Calculated properties

melt-quenched amorphous Ge31As12Te47Se10 / r2SCAN+rVV10 (remark: a learned potential made the glass) / vibrational entropy at 300 K: 5.35 k_B per atom / zero-point energy per atom: 22.8 meV atom⁻¹
YVGe (P4/nmm), (001) slab, thickness t = 7.6 Å / PBEsol+DMFT / electronic specific heat coefficient: 10.392 mJ/(mol K²)
Ca2Rh2Zn (C2/c) / DFT (r2SCAN) / E above hull: 26 meV atom⁻¹ / E_coh: 3.77 eV per atom / D(E_F): 0.49 per eV per atom / unrenormalized Sommerfeld coefficient γ_0: 5.80 mJ/(mol K²) / density ρ: 5.74 g/cm³
GdIn3O6 (P2_1/c) / PET-OMat, harmonic, at constant volume, on a structure that the potential relaxed and DFT didn't / harmonic vibrational heat capacity at T = 298 K using a machine-learning force field (MLFF): 207 J/(mol K)
SrMgAg4Ga2 (R-3m) / DFT (r2SCAN) / E above hull: 126 meV atom⁻¹ / E_coh: 2.75 eV per atom / D(E_F): 0.36 per eV per atom / unrenormalized Sommerfeld coefficient γ_0: 6.88 mJ/(mol K²) / density ρ: 6.90 g/cm³
Sc5MgIn6 (Immm) / DFT (r2SCAN) / E above hull: 23 meV atom⁻¹ / E_coh: 3.51 eV per atom / D(E_F): 0.49 per eV per atom / unrenormalized Sommerfeld coefficient γ_0: 13.9 mJ/(mol K²) / density ρ: 5.85 g/cm³
RhZn5 (Immm) / DFT (r2SCAN) / E above hull: 30 meV atom⁻¹ / E_coh: 2.39 eV per atom / D(E_F): 0.20 per eV per atom / unrenormalized Sommerfeld coefficient γ_0: 2.82 mJ/(mol K²) / density ρ: 8.77 g/cm³
Rb3NaTh2S6 (C2/m) / r2SCAN+rVV10 / constant-volume heat capacity (Cv, 50 K): 109 J/(mol K) / constant-volume heat capacity (Cv, 100 K): 204 J/(mol K) / constant-volume heat capacity (Cv, 200 K): 266 J/(mol K) / constant-volume heat capacity (Cv, 298 K): 283 J/(mol K) / constant-volume heat capacity (Cv, 600 K): 295 J/(mol K) / constant-volume heat capacity (Cv, 1000 K): 298 J/(mol K)
PtAl2 / DFT (r2SCAN) / ΔV/V on formation from the elements: 9.19 % / formation energy (E_form): -279.6 kJ/mol / decomposition energy (compound minus competing phases): -8.7 kJ/mol / modulus of elasticity: 120 GPa / bulk modulus B: 142 GPa / shear modulus of elasticity: 44 GPa
CaRhSiN (P4/nmm) / PBEsol+DMFT / electronic specific heat coefficient: 0.824 mJ/(mol K²)
Ba4AuI2Br (P2/m) / r2SCAN+rVV10 / E above hull: 28 meV atom⁻¹ / E_coh: 3.60 eV per atom / D(E_F): 0.53 per eV per atom / unrenormalized Sommerfeld coefficient γ_0: 9.92 mJ/(mol K²) / density ρ: 5.55 g/cm³ / formation enthalpy with spin-orbit coupling: -1.462 eV per atom
CaLaMg2 (Fm-3m) / DFT (r2SCAN) / E above hull: 0.0 meV atom⁻¹ / E_coh: 2.48 eV per atom / D(E_F): 1.01 per eV per atom / unrenormalized Sommerfeld coefficient γ_0: 9.52 mJ/(mol K²) / density ρ: 3.00 g/cm³
B33 HfPt (Cmcm) / DFT (r2SCAN) / heat capacity at constant pressure (T = 300 K): 50.0 J/(mol K) / gravimetric heat capacity (T = 300 K): 0.134 kJ/(kg K) / molar electronic heat capacity C_e: 0.6 J/(mol K)
wurtzite BeTe (P63mc) / PET-OMAD-S (machine-learned potential) / mean linear thermal expansivity at 300 K: 6.882 ×10⁻⁶ K⁻¹ / thermodynamic Grüneisen parameter γ_th at 300 K: 0.790 / Cp (300 K): 41.32 J/(mol K) / 298.15 K entropy: 52.80 J/(mol K) [experiment: BeTe (F-43m): linear thermal expansion coefficient 7.66 10⁻⁶/K (300 K, handbook value)]
Sc8IrGa3 (P63mc) / DFT (r2SCAN) / E above hull: 0.0 meV atom⁻¹ / E_coh: 4.65 eV per atom / D(E_F): 0.12 per eV per atom / unrenormalized Sommerfeld coefficient γ_0: 3.2 mJ/(mol K²) / density ρ: 5.14 g/cm³ / formation enthalpy with spin-orbit coupling: -0.657 eV per atom
Ir3Au2In8 (Cmmm) / DFT (r2SCAN) / E above hull: 29 meV atom⁻¹ / E_coh: 3.91 eV per atom / D(E_F): 0.30 per eV per atom / unrenormalized Sommerfeld coefficient γ_0: 9.1 mJ/(mol K²) / density ρ: 11.58 g/cm³ / formation enthalpy with spin-orbit coupling: -0.258 eV per atom
Ti3Ir2Si3 (P-62m) / PBEsol+DMFT / electronic specific heat coefficient: 16.792 mJ/(mol K²)
orthorhombic magnesium silicon nitride (MgSiN2) / a learned potential, quasi-harmonic to first order, at constant pressure, without any electrons' part, on a structure that the potential relaxed and DFT didn't / constant-pressure heat capacity at 300 K from a machine-learning potential: 60.4 J/(mol K) [experiment: heat capacity 61.72 J/(mol K) (polycrystal, 300 K, adiabatic calorimetry)]
TiV2Ru (F-43m), P = 9 GPa / PBEsol+DMFT / electronic specific heat coefficient: 14.040 mJ/(mol K²)
AlTi2VO6 (P1) / r2SCAN+U / vibrational entropy at 50 K: 3 J/(mol K) / vibrational entropy at 100 K: 22 J/(mol K) / vibrational entropy at 200 K: 85 J/(mol K) / vibrational entropy at 298 K: 149 J/(mol K) / vibrational entropy at 600 K: 296 J/(mol K) / vibrational entropy at 1000 K: 417 J/(mol K)
SrIn2Ga2 (I4/mmm) / DFT (r2SCAN) / E above hull: 3 meV atom⁻¹ / E_coh: 2.89 eV per atom / D(E_F): 0.20 per eV per atom / unrenormalized Sommerfeld coefficient γ_0: 2.35 mJ/(mol K²) / density ρ: 6.15 g/cm³
Ba2Au4Sn3Sb (P-4m2) / DFT (r2SCAN) / E above hull: 29 meV atom⁻¹ / E_coh: 3.65 eV per atom / D(E_F): 0.45 per eV per atom / unrenormalized Sommerfeld coefficient γ_0: 10.5 mJ/(mol K²) / density ρ: 9.64 g/cm³ / formation enthalpy with spin-orbit coupling: -0.647 eV per atom
Sc5PTe4 (R-3m) / DFT (r2SCAN) / E above hull: 72 meV atom⁻¹ / E_coh: 4.64 eV per atom / D(E_F): 0.62 per eV per atom / unrenormalized Sommerfeld coefficient γ_0: 14.6 mJ/(mol K²) / density ρ: 5.28 g/cm³ / formation enthalpy with spin-orbit coupling: -1.371 eV per atom
Ga5AsSb4 (I-4m2) / DFT (r2SCAN) / mean linear thermal expansivity at 300 K: 6.052 ×10⁻⁶ K⁻¹ / thermodynamic Grüneisen parameter γ_th at 300 K: 0.724 / Cp (300 K): 237.6 J/(mol K) / 298.15 K entropy: 374.8 J/(mol K)